DFT results

According to r2SCAN+rVV10 and r2SCAN, wurtzite gallium(III) antimonide has a Frohlich constant for electrons of 0.040, an electron polaron stabilization energy of 1.2 meV, a conduction-band polaron mass of 0.12 m_e, a Fröhlich α (holes) of 0.055 and a h⁺ polaron binding energy of 1.6 meV.

At the r²SCAN level, GaMnTaC (space group P-3m1) shows a magnetic polarization J of 0.55 T and a degree of spin polarisation at the Fermi energy of -36 %.

Measurements on TeO2 (alpha-TeO2 (paratellurite), P41212) find a smallest direct gap of 3.79 eV (powder, diffuse reflectance spectroscopy). Measurements on TeO2 (phase not stated) find a density of 5.91 g/cm³ (one of two forms listed, form not named). At the HSE06 level, TeO2 (tellurium(IV) oxide) (space group I41/amd) shows a calculated minimum direct band gap of 1.36 eV, a ρ of 5.51 g/cm3 and an energy relative to competing phases of 423 meV per atom.

According to r2SCAN + SOC, holes in vacancy-ordered layered perovskite caesium bismuth bromide has a maximum PF/τ at room temperature of 9.5 ×10¹⁰ W/(m K² s), a maximum PF/τ at 600 K of 15 ×10¹⁰ W/(m K² s) and a maximum PF/τ at 900 K of 15 ×10¹⁰ W/(m K² s).

At the r²SCAN level, W3Ta2 (space group P4/mmm) shows an average atomic basin volume of tantalum from Bader analysis of 14.6 Å3 and an average atomic basin volume of tungsten from Bader analysis of 17.9 Å3.

At the r²SCAN level, the Mössbauer signal from 57Fe nuclei in FeWGe (space group F-43m) shows a Fe Mössbauer isomer shift with respect to α-iron of -0.26 mm/s and a quadrupole splitting ΔE_Q of Fe of 0.00 mm/s.

At the HSE12s level, Al2Si (space group P4/nmm) (constrained to the Mg2Si lattice) shows a DOS within ~0.2 eV of E_F of 0.414 states/eV per atom.

According to r²SCAN, LiSrGaP2 (space group C2/m) has an electric field gradient V_zz at Li of -0.055 ×10²¹ V/m², a quadrupole asymmetry parameter for lithium of 0.74, a magnitude of C_Q(Li) of 0.053 MHz, a highest nuclear quadrupole resonance frequency of lithium of 0.029 MHz, an electric field gradient V_zz at Sr of 5.62 ×10²¹ V/m² and a quadrupole asymmetry parameter for strontium of 0.57.

According to r²SCAN, Cu3AsS3 (space group C2/c) has a number of electrons in occupied 3d states per Cu atom of 9.7, a barycentre of the filled part of the Cu 3d band referenced to the valence band edge E_v of -2.30 eV, a number of electrons in occupied 4s states per As atom of 1.8, a barycentre of the filled part of the As 4s band referenced to the valence band edge E_v of -11.44 eV, a number of electrons in occupied 4p states per As atom of 2.9 and a number of electrons in occupied 3p states per S atom of 4.7.

According to r²SCAN, In4AuBa (space group Cmcm) has a number of electrons in occupied 5p states per Ba atom of 5.9, a centroid of the occupied Ba 5p PDOS (E_F = 0) of -13.82 eV, a number of electrons in occupied 5d states per Au atom of 9.6, a centroid of the occupied Au 5d PDOS (E_F = 0) of -5.16 eV, a number of electrons in occupied 5s states per In atom of 1.3 and a centroid of the occupied In 5s PDOS (E_F = 0) of -5.19 eV.

According to r²SCAN, the (110) surface of Cu2Ga2Te3Se (space group C2) has a surface energy σ of 0.4 J/m^2.

According to r2SCAN+D4, B substituting for Zn in BeZnTe2 (space group I-42d) (1 in 8) (remark: doubtful) has a total spin moment m_s of the cell of 0.111 Bohr magnetons and a maximum local spin moment of 0.039 Bohr magnetons.

At the r2SCAN+rVV10, against HSE06's band edges level, a H_i center in monazite-type praseodymium vanadate (remark: 4f levels left out) shows a deepest defect level measured from the nearest band edge of 1.32 eV, a donor transition level below the conduction band minimum of 1.32 eV, an acceptor level above the VBM of 4.75 eV and a defect formation energy of interstitial hydrogen in the +1 charge state for E_F at the top of the valence band of -2.31 eV.

At the r²SCAN level, NbZrB4 (space group Immm) shows an E_form of -0.9 eV/atom.

According to Boltzmann equation in the hybrid HSE06, Hf5K4O12 (space group P-3m1) has a fractional contribution of the wave-like channel to κ_ph at room temperature (BTE, HSE06 force constants) of 11.35 %, a ratio of maximum to minimum directional lattice thermal conductivity at room temperature from the Boltzmann transport equation with HSE06 of 1.32, a lattice contribution to the thermal conductivity at room temperature, minimized over direction (Boltzmann equation, HSE06 hybrid functional) of 3.82 W/m-K, a mean fractional phonon linewidth ⟨Γ/ω⟩ at room temperature from HSE06 of 2.5 % and a HSE06 lattice thermal conductivity κ_lat at room temperature, averaged over x, y and z of 4.63 W/m-K.

At the r2SCAN+rVV10 level, CsCd2NpBr8 (space group P-3) shows an E_form of -1.4 eV/atom.

According to r2SCAN+rVV10, C15H12Br2N2O3 (space group Cc) has a hole effective mass along [010] of 10 m_e, a hole effective mass m_h* at 21° to the [101] axis of 11 m_e and a hole effective mass m_h* at 19° to the [10−1] axis of 23 m_e.

According to r²SCAN, WTa2C2 (space group P4/nmm) has a K_0 of 326 GPa.

At the r2SCAN+U level, cerium(III) zirconate pyrochlore shows an electric field gradient V_zz at Zr of 12.3 ×10²¹ V/m², a quadrupole asymmetry parameter for zirconium of 0.00, a magnitude of C_Q(Zr) of 52.2 MHz and a highest nuclear quadrupole resonance frequency of zirconium of 15.6 MHz.

At the r2SCAN with HSE06 band edges level, a Ni_Ga center in α-gallium mononitride (remark: further charges may be stable) shows a photoluminescence linewidth at room temperature for recombination of a valence-band hole with the defect in charge state -1 of 0.42 eV.

At the HSE06 level, KHgHF6 (space group P-1) shows a calculated minimum direct band gap of 2.69 eV, a bandgap calculated with spin–orbit coupling (SOC) of 2.73 eV and a calculated lowest direct energy gap with spin–orbit effects of 2.75 eV.

According to AM05, Hg3Tl2S4 (space group C2/c) has a lattice constant a of 11.831 Å, a lattice constant b of 6.659 Å, a unit-cell parameter c of 13.374 Å and an angle β between lattice vectors a and c of 112.59 deg.

At the r²SCAN level, Ti3Y2Si4 (space group P21/c) shows an average atomic basin volume of yttrium from Bader analysis of 15.1 Å3, an average atomic basin volume of titanium from Bader analysis of 11.7 Å3 and an average atomic basin volume of silicon from Bader analysis of 23.9 Å3.

According to r2SCAN with HSE06 band edges, an As_P center in SnZnP14 (space group Pnma) (position 8d, fractional coordinates 0.14, 0.05, 0.12, growth limit with the lowest E_form for this defect) has a formation energy at the VBM for charge state 0 of 0.10 eV.